Calculated properties

[r2SCAN, at 300 K with vibrations] NaNb3O8 (space group P21/c): V(300 K) from r2SCAN with phonon contributions = 12.34 Å^3/atom; vs experiment: NaNb3O8 (Pmmn): volume 14.05 Å³/atom (diffraction)
[r2SCAN, at 300 K with vibrations] rock-salt ZrN (space group Fm-3m): V(300 K) from r2SCAN with phonon contributions = 12.17 Å^3/atom; vs experiment: volume 11.99 Å³/atom (diffraction)